formula, symmetry, system, functional, remark, result, measured
amorphous Sn43In39Ga18 oxide, -, -, r²SCAN with HSE06's shift, a learned potential made the glass, refractive index at 633 nm 2.067, -
CsAg2CeF8, #97, -, r²SCAN, -, field gradient Vzz (Cs) 12.8 ×10²¹ V/m²; field gradient's asymmetry (Cs) 0.00; quadrupole coupling size (Cs) 1.06 MHz; highest NQR line (Cs) 0.227 MHz; field gradient Vzz (Ag) 1.80 ×10²¹ V/m²; field gradient's asymmetry (Ag) 0.31, -
altaite (lead telluride), -, -, AFQMC, -, cohesive energy 3.258 eV/atom, cohesive energy = 465 kJ/mol (heats of formation)
InSbSnS, #160, "Mg substituting for In, 1 in 8", PET-OMAD-S (machine-learned potential), -, substitution energy -0.66 eV, -
Y5RuAg4, #123, -, r²SCAN, -, colour CIELAB (L*) 74; colour CIELAB (a*) 1; colour CIELAB (b*) 12; colour CIELAB (C*) 12, -
Cd4SeS3, #31, -, "a calculation of effective masses (r²SCAN on HSE06+D3's structure, without spin-orbit coupling)", -, "density-of-states mass of the electrons 0.15 mₑ; density-of-states mass of the holes 1.62 mₑ; mean hole mass 1.14 mₑ; electrons' least distance to the next band, among the states near their edge 1.46 eV; electron mass in the lightest direction 0.15 mₑ; electron mass in the heaviest direction 0.16 mₑ", -
rhombohedral B13C2(01-12)/orthorhombic CaTiO3(010), -, -, r²SCAN+rVV10, -, shortest distance across 1.44 Å; interface dipole 1.40 eV, -
PbZrPI, #160, -, GGA-PBEsol, -, density of states within about 0.2 eV of the Fermi level 0.612 states/eV per atom; mean Fermi velocity 2.286 10⁵ m/s, -
CaZn2Sb2, P-3m1, -, HSE, -, electronic permittivity 12.4; refractive index 3.51; birefringence 0.133; reflectance below the gap 0.310; electronic polarisability 23.7 Å³ per formula unit, -
CaYPt2Cd, #5, -, optB86b-vdW, -, density of states within about 0.4 eV of the Fermi level 0.479 states/eV per atom, -
Cs2SrCl4, #139, -, PBEsol+D3, -, volume 37.4 Å³/atom, -
Hf2CoNi, #225, -, r²SCAN, -, site moments (Hf) -0.15 μB; site moments (Co) 1.39 μB; site moments (Ni) -0.33 μB, -
non-crystalline AlHfO (atomic ratio Al:Hf:O = 25:12.5:62.5), -, -, r²SCAN, a learned potential made the glass, static dielectric constant 13.41; electronic dielectric constant 3.41, -
cesium uranyl chloride, #12, -, r²SCAN+rVV10, without LO-TO splitting, top optical phonon 906 cm-1, highest zone-centre phonon = 922 cm⁻¹ (infrared spectroscopy)
La5C2I9, #2, -, HSE, -, calculated least direct gap 2.06 eV, -
Sr2DyRuO6, #14, -, r²SCAN, -, Curie Weiss temperature without 4f moments -203 K, -
NaAgF6, #148, -, SevenNet-l3i5 (machine-learned potential), without LO-TO splitting, top optical phonon 568 cm-1, -
BaBi2O4, R-3m, -, HSE06+D3, -, net moment 0.00 μB/atom, -
CrGeOS, R3m, -, r²SCAN+rVV10, -, field gradient Vzz (S) -5.32 ×10²¹ V/m²; field gradient's asymmetry (S) 0.16; quadrupole coupling size (S) 8.93 MHz; highest NQR line (S) 4.49 MHz, -
Fe3Si on top of InP(110), -, -, r²SCAN with HSE06 band edges, this method failed a lab check: a barrier's change between two contacts on one III–V crystal; this method failed a lab check: a barrier's change between two nitrides or other such compounds on Si or Ge, electron barrier 0.44 eV; hole barrier 0.89 eV, -
Zn4B6O12S, I-43m, -, r²SCAN, -, highest mode slope 5.3 cm-1/GPa; highest mode Gruneisen parameter 0.94; least Gruneisen parameter of modes from 50 cm-1 -0.54; bulk modulus 192 GPa, -
platinum tetrafluoride, #43, -, r²SCAN shifted to the HSE06 gap, -, refractive index at long wavelengths 1.90; electronic permittivity 3.59; refractive index at 589 nm 1.97; birefringence at long wavelengths 0.092; birefringence at 589 nm 0.121; Abbe number 15, -
Na7Al3O8, P-1, electrons, HSE06 with spin–orbit coupling, -, Seebeck coefficient at 900 K (doping 1e+18 per cm³) -531 μV/K; Seebeck coefficient at 900 K (doping 1e+19 per cm³) -334 μV/K; Seebeck coefficient at 900 K (doping 1e+20 per cm³) -153 μV/K, -
Ga2SnBi2, P4/mbm, -, r²SCAN+rVV10, -, permittivity at 633 nm (ε1) -33; permittivity at 633 nm (ε2) 30, -